First-principles data

At the r²SCAN+rVV10 level, BiB4O6(OH)3 in P-1 shows an electron density of states mass of 1.5 m_e, an effective density of conduction states at 300 K of 4.5e+19 per cm³, a distance to the next conduction band of 0.21 eV, a hole mass of 3.8 m_e, a hole density of states mass of 5.7 m_e and an effective density of valence states at 300 K of 3.4e+20 per cm³. At the r²SCAN+rVV10 level, RbTlCaBr6 in P-31c shows an electron density of states mass of 1.2 m_e, an effective density of conduction states at 300 K of 3.1e+19 per cm³, a distance to the next conduction band of 0.00 eV, a hole mass of 8.9 m_e, a hole density of states mass of 13 m_e and an effective density of valence states at 300 K of 1.1e+21 per cm³. According to r²SCAN+rVV10, Cs3Y3ZrS8 in R-3m has an electron density of states mass of 0.64 m_e, an effective density of conduction states at 300 K of 1.3e+19 per cm³, a distance to the next conduction band of 0.26 eV, a hole mass of 0.92 m_e, a hole density of states mass of 2.2 m_e and an effective density of valence states at 300 K of 8.2e+19 per cm³. According to r²SCAN, Na2AgRuF8 in Cmmm has an electron density of states mass of 4.3 m_e, an effective density of conduction states at 300 K of 2.3e+20 per cm³, a distance to the next conduction band of its spin of 0.22 eV, a hole mass of 1.1 m_e, a hole density of states mass of 7.2 m_e and an effective density of valence states at 300 K of 4.8e+20 per cm³. Experiment gives WSe2 (1H monolayer, P63/mmc) a hole mass of 0.4 m_e (monolayer, doped, scanning SET compressibility). At the r²SCAN+rVV10 level, WSe2 in P-6m2 shows an electron density of states mass of 2.0 m_e, an effective density of conduction states at 300 K of 7.1e+19 per cm³, a distance to the next conduction band of 0.84 eV, a hole mass of 0.99 m_e, a hole density of states mass of 1.3 m_e and an effective density of valence states at 300 K of 3.6e+19 per cm³. According to r²SCAN+rVV10, CsPaS3 in Pm-3m has an electron density of states mass of 7.4 m_e, an effective density of conduction states at 300 K of 5.1e+20 per cm³, a distance to the next conduction band of 0.00 eV, a hole mass of 0.65 m_e, a hole density of states mass of 3.2 m_e and an effective density of valence states at 300 K of 1.4e+20 per cm³. At the r²SCAN+rVV10 level, CaI2 in P-3m1 shows an electron density of states mass of 2.3 m_e, an effective density of conduction states at 300 K of 8.6e+19 per cm³, a distance to the next conduction band of 1.61 eV, a hole mass of 0.90 m_e, a hole density of states mass of 1.2 m_e and an effective density of valence states at 300 K of 3.2e+19 per cm³. At the r²SCAN level, RbRa2BiO5 in Immm shows an electron density of states mass of 0.58 m_e, an effective density of conduction states at 300 K of 1.1e+19 per cm³, a distance to the next conduction band of 2.37 eV, a hole mass of 3.2 m_e, a hole density of states mass of 5.5 m_e and an effective density of valence states at 300 K of 3.3e+20 per cm³. At the r²SCAN+rVV10 level, ordered Ba0.2Ca0.8Te in C2/m shows an electron density of states mass of 0.74 m_e, an effective density of conduction states at 300 K of 1.6e+19 per cm³, a distance to the next conduction band of 0.95 eV, a hole mass of 0.63 m_e, a hole density of states mass of 0.94 m_e and an effective density of valence states at 300 K of 2.3e+19 per cm³. According to r²SCAN, Ho(SeO3)Cl in Pnma has an electron density of states mass of 12 m_e, an effective density of conduction states at 300 K of 1e+21 per cm³, a distance to the next conduction band of 0.00 eV, a hole mass of 3.9 m_e, a hole density of states mass of 7.1 m_e and an effective density of valence states at 300 K of 4.8e+20 per cm³. At the r²SCAN+U level, Ba2Fe2O5 in Imma shows an electron density of states mass of 2.8 m_e, an effective density of conduction states at 300 K of 1.2e+20 per cm³, a distance to the next conduction band of its spin of 0.04 eV, a hole mass of 0.86 m_e, a hole density of states mass of 1.9 m_e and an effective density of valence states at 300 K of 6.6e+19 per cm³. According to r²SCAN+rVV10, C9H12ClCuN5O6 in P-1 has an electron density of states mass of 3.6 m_e, an effective density of conduction states at 300 K of 1.7e+20 per cm³, a distance to the next conduction band of its spin of 0.03 eV, a distance to the conduction bottom of the other spin of 0.09 eV, a hole density of states mass of 16 m_e and an effective density of valence states at 300 K of 1.6e+21 per cm³. At the HSE06+SOC level, AgHg2GaSe4 in I-42m shows an electron density of states mass of 0.059 m_e, an effective density of conduction states at 300 K of 3.6e+17 per cm³, a hole mass of 0.82 m_e, a hole mass in the lightest direction of 0.70 m_e, a hole mass in the heaviest direction of 0.90 m_e and a hole density of states mass of 0.87 m_e. At the r²SCAN+U level, Li5CrF8 in Cmmm shows an electron density of states mass of 6.5 m_e, an effective density of conduction states at 300 K of 4.1e+20 per cm³, a distance to the next conduction band of its spin of 0.02 eV, a distance to the conduction bottom of the other spin of 0.67 eV, a hole mass of 36 m_e and a hole density of states mass of 20 m_e. At the r²SCAN+rVV10 level, Ba5In2As6 in Pbam shows an electron density of states mass of 0.73 m_e, an effective density of conduction states at 300 K of 1.6e+19 per cm³, a distance to the next conduction band of 0.00 eV, a hole mass of 0.62 m_e, a hole density of states mass of 1.6 m_e and an effective density of valence states at 300 K of 5.1e+19 per cm³. At the r²SCAN level, zinc-blende LaN shows an electron density of states mass of 0.41 m_e, an effective density of conduction states at 300 K of 6.6e+18 per cm³, a distance to the next conduction band of 2.61 eV, a hole mass of 1.1 m_e, a hole density of states mass of 3.8 m_e and an effective density of valence states at 300 K of 1.9e+20 per cm³.